Simulation summary

DFT-PBEsol run on monoclinic RbK₅Cl₆ in No. 12, +2.25% equibiaxial strain in (100), other strain components zero finished: hole mass (harmonic mean over directions) = 1.671 m_e, energy relative to the unstrained cell = 3.314 meV/atom, mean in-plane stress, positive in tension = 0.818 GPa
DFT-PBE run on monoclinic Pb₂SnTiO₆ in No. 6 finished: hole mass (harmonic mean over directions) = 0.627 m_e, energy relative to the Pmm2 structure = 7.31 meV/atom
DFT (LDA) run on rhombohedral NaNCO in No. 160, under an applied pressure of 5 GPa finished: hole mass (harmonic mean over directions) = 1.855 m_e
DFT (LDA) run on rhombohedral LiScS₂ in No. 166, under an applied pressure of 8 GPa finished: hole mass (harmonic mean over directions) = 0.629 m_e
DFT-PBEsol run on tetragonal ordered Ga₀.₅Al₀.₅Sb in No. 115 finished: hole mass (harmonic mean over directions) = 0.095 m_e, shear modulus (Hill average) = 30.31 GPa, Young's modulus (Hill average) = 76.45 GPa, elastic constant C11 = 99.30 GPa, elastic constant C12 = 21.59 GPa
DFT-PBEsol run on tetragonal ordered Ga₀.₅Al₀.₅P in No. 115 finished: hole mass (harmonic mean over directions) = 0.270 m_e
LDA (VWN) run on wurtzite beryllium telluride finished: hole mass (harmonic mean over directions) = 0.349 m_e
DFT (LDA) run on rhombohedral NaSbN₂ in No. 166 finished: hole mass (harmonic mean over directions) = 1.657 m_e
TASK run on AlAs (aluminium arsenide), -2% [111] uniaxial strain finished: hole mass (harmonic mean over directions) = 0.305 m_e
DFT-PBE run on B3 beryllium sulphide finished: hole mass (harmonic mean over directions) = 0.468 m_e, shear modulus (Hill average) = 66.43 GPa, Young's modulus (Hill average) = 161.1 GPa, elastic constant C11 = 157.6 GPa, elastic constant C12 = 61.28 GPa
DFT (r2SCAN) run on T2-MgAl₂C₂ finished: hole mass (harmonic mean over directions) = 0.601 m_e
rSCAN run on Ga2AlP2Sb in Cm (remark: doubtful) finished: hole mass (harmonic mean over directions) = 0.288 m_e
DFT-PBEsol run on tetragonal B₃N₂P in No. 119, cell parameters taken from B₃N₂As (remark: doubtful) finished: hole mass (harmonic mean over directions) = 0.294 m_e
DFT-PBEsol run on K2AgBiCl6 in Fm-3m finished: hole mass (harmonic mean over directions) = 0.375 m_e
DFT-PBEsol run on Fe2P-type barium dichloride, -0.5% [11-20] uniaxial strain finished: hole mass (harmonic mean over directions) = 1.085 m_e, energy relative to the unstrained cell = 0.087 meV/atom, uniaxial stress, positive in tension = -0.200 GPa
DFT (LDA) run on rutile zinc difluoride in No. 136, +2.4% equibiaxial strain in (001), other strain components zero (remark: doubtful) finished: hole mass (harmonic mean over directions) = 1.660 m_e
AM05 run on monoclinic ordered GaP₀.₇₅As₀.₁₂₅Sb₀.₁₂₅ in No. 8 finished: hole mass (harmonic mean over directions) = 0.187 m_e
WC run on Be2ZnCd3Se6 in P1 finished: hole mass (harmonic mean over directions) = 0.267 m_e
DFT-PBE run on tetragonal Na₂HgS₂ in No. 139 (remark: doubtful) finished: hole mass (harmonic mean over directions) = 1.232 m_e
DFT-PBE run on orthorhombic GeSc₂SeTe₃ in No. 44, +1.5% equibiaxial strain in (100) finished: hole mass (harmonic mean over directions) = 0.343 m_e, energy relative to the unstrained cell = 3.972 meV/atom, mean in-plane stress, positive in tension = 1.442 GPa
DFT-PBEsol run on orthorhombic calcium dibromide finished: hole mass (harmonic mean over directions) = 0.863 m_e, shear modulus (Hill average) = 10.22 GPa, Young's modulus (Hill average) = 26.44 GPa, Poisson's ratio (Hill average) = 0.294, longitudinal speed of sound in a polycrystal = 3.178 km/s
TPSS run on tetragonal AlBN₂ in No. 115, [001]–[100] shear strain: +4.5% finished: hole mass (harmonic mean over directions) = 1.256 m_e
revPBE+D3(BJ) run on hexagonal zinc(II) sulfide, +3% equibiaxial strain in (0001) finished: hole mass (harmonic mean over directions) = 0.410 m_e, energy relative to the unstrained cell = 15.23 meV/atom, mean in-plane stress, positive in tension = 4.038 GPa [expt.: unstrained ZnS (P63mc): hole mass = 0.49 m_e (in the basal plane, top)]
DFT-PBE run on beta-carborundum, +3% equibiaxial strain in (110), other strain components zero finished: hole mass (harmonic mean over directions) = 0.482 m_e, energy relative to the unstrained cell = 29.96 meV/atom, mean in-plane stress, positive in tension = 15.00 GPa [expt.: unstrained SiC (3C, F-43m): hole mass = 0.45 m_e]